As measured, CuGaSe2 (I-42d) has a highest zone-centre phonon of 257 cm⁻¹ (polarised infrared reflectivity). At the DFT-PBEsol level, CuAu-type copper gallium selenide (remark: without LO-TO splitting) shows a highest-frequency Γ mode without LO–TO splitting of 256 1/cm.
At the r²SCAN with HSE06 band edges level, Au3W on amorphous Al2O3 (remark: a learned potential made the glass; doubtful) shows a p-type SBH of 3.54 eV.